Computed values

r2SCAN+rVV10 shifted to the HSE06 gap gives Sr3Te2S in I4/mmm a n(0) of 2.26, a high-frequency dielectric constant of 5.12, a refractive index at 589 nm of 2.41, a long-wavelength birefringence of 0.006, a birefringence at 589 nm of 0.017 and a direct absorption onset at α = 1 μm⁻¹ of 3.02 eV.

r2SCAN with HSE06 band edges gives S on In's site in Ag2InBS4 in I-4 (remark: further charges may be stable) a number of singly occupied orbitals in the 0 charge state of 1, a number of singly occupied orbitals in the -1 charge state of 0.00 and a number of singly occupied orbitals in the -3 charge state of 0.00.

r²SCAN predicts that trigonal Sr3Ta2TiO9 in P-3m1 (-0.8% uniaxial strain along [11-20]) has a mean transverse strain ε_trans of 0.236 %.

rev-vdW-DF2 gives tetragonal Ir2PtAl3 in P4/mmm an enthalpy of formation of -0.94 eV atom⁻¹.

HSE gives wurtzite MgS in P63mc a mean atomic volume of 22.7 Å³/atom. Measurements on MgS (Fm-3m) find a volume of 17.61 Å³/atom (diffraction).

r2SCAN+rVV10 predicts that Pd2Cd3 in C2/m has an enthalpy of formation of -0.31 eV atom⁻¹.

HSE gives O vacancy in beta-Mg2P2O7 in C2/m (site 2c at 0 0 0.5) (remark: further charges may be stable) an E(2+/0) - E_VBM of 2.87 eV and an E_CBM - E(2+/0) of 4.63 eV.

HSE06+SOC predicts that positive charge carriers (holes) in monoclinic NaY(PO4)F in C2/m (remark: The holes are so heavy that they may hop rather than move in bands, which the calculation assumes) has a (PF/τ)_max (300 K) of 16 ×10¹⁰ W/(m K² s), a (PF/τ)_max (600 K) of 17 ×10¹⁰ W/(m K² s) and a (PF/τ)_max (900 K) of 17 ×10¹⁰ W/(m K² s).

r2SCAN+rVV10 with HSE06 band edges gives lanthanum-site yttrium (Y_La) in B1 LaP (in the growth that favours it most) a formation energy in the 0 charge state with the Fermi level at the valence band maximum of 0.21 eV.

r2SCAN+SOC gives electrons in Cu2ZnSnSe3S in P1 (remark: The undoped crystal's own electrons and holes change the coefficient by 10 μV/K or more up to 10¹⁸ per cm³ at 600 K and up to 10¹⁹ at 900 K, and the second set's often at heavier doping and lower temperature too. Those values hang on the gap, and on giving electrons and holes the same relaxation time. r2SCAN usually makes a gap too narrow. HSE06 gives these bands a gap of 0.86 eV) a Seebeck coefficient (1e+18 cm⁻³ doping, 900 K) of -94 μV K⁻¹, a Seebeck coefficient (1e+19 cm⁻³ doping, 900 K) of -139 μV K⁻¹ and a Seebeck coefficient (1e+20 cm⁻³ doping, 900 K) of -147 μV K⁻¹.

r²SCAN predicts that orthorhombic Ti3MoGa in Cmcm has a worst-axis ρ0λ of 23.8 ×10⁻¹⁶ Ω m².

r2SCAN+rVV10 gives a-Sb0.59Te0.23Se0.18 (remark: a learned potential made the glass) a density d of 5.86 g cm⁻³.

r2SCAN and r2SCAN+rVV10 predicts that La5InSe8 in I-4 (remark: signs depend on the cell's orientation) has an electronic term of the EO tensor element r63 of -0.73 pm/V, an electronic term of the EO tensor element r41 of -0.76 pm/V, an electronic term of the EO tensor element r51 of -0.29 pm/V and an electronic term of the EO tensor element r13 of -0.27 pm/V.

r2SCAN+rVV10 predicts that orthorhombic CsAlGeSe3 in Cmcm has a mh* along c of 0.18 m₀, a hole effective mass along the a axis of 0.49 m₀ and a b-axis hole effective mass of 1.7 m₀.

r²SCAN gives orthorhombic Y3RhPt2AlSn2 in Amm2 an average Y Bader charge of 1.73 e, an average Rh Bader charge of -1.87 e, an average Pt Bader charge of -2.12 e, an average Al Bader charge of 1.26 e and an average Sn Bader charge of -0.17 e.

r2SCAN+rVV10 predicts that monoclinic Sr2GeSbAs in P21/m has a g(EF) of 0.12 per eV per atom.

r2SCAN+U+rVV10 predicts that orthorhombic NiPd(NH3)4(C2O4)2·4H2O in I222 has a Curie–Weiss temperature of -1.5 K.

r2SCAN+rVV10 predicts that orthorhombic InTa2Se4 in Imm2 has a worst-axis ρ0λ of 699 ×10⁻¹⁶ Ω m².

r²SCAN gives the (111) surface of Ni in Fm-3m an E_surf of 2.13 J/m^2. Experiment gives Ni (Fm-3m) a mean surface energy of 2.28 J/m².

r2SCAN+rVV10 predicts that monoclinic C4H10CuN2O4 in C2/m has a mean atoms-in-molecules (AIM) basin volume for N of 14.1 Å3, a mean atoms-in-molecules (AIM) basin volume for H of 4.2 Å3, a mean atoms-in-molecules (AIM) basin volume for Cu of 10.5 Å3, a mean atoms-in-molecules (AIM) basin volume for C of 6.5 Å3 and a mean atoms-in-molecules (AIM) basin volume for O of 16.1 Å3.

PET-MAD-S 1.6 (machine-learned potential) gives CdHgZn2Se4 in P-42m a mean atomic volume of 25.8 Å³/atom.

r2SCAN with HSE06 band edges gives the largely disordered PtY/a-HfO2 interface, with 7 O/nm² at the interface (remark: a learned potential made the glass; doubtful) a Schottky barrier to the valence band of 3.924 eV.

r²SCAN predicts that wurtzite CdO has a band gap pressure coefficient of 5.9 meV/GPa, a computed dE_g/d ln V of -0.54 eV, a computed dE_g^dir/d ln V of -0.54 eV and a bulk modulus −V(∂P/∂V) of 91.5 GPa. In the lab, CdO (Fm-3m) shows a bulk modulus of 150 GPa (powder, high-pressure X-ray diffraction).

r²SCAN predicts that tetragonal Ba2YPt4Sn3 in P-4m2 has a reflectivity (450 nm) of 40 %, a reflectivity (550 nm) of 42 %, a reflectivity (633 nm) of 56 % and a reflectivity (650 nm) of 57 %.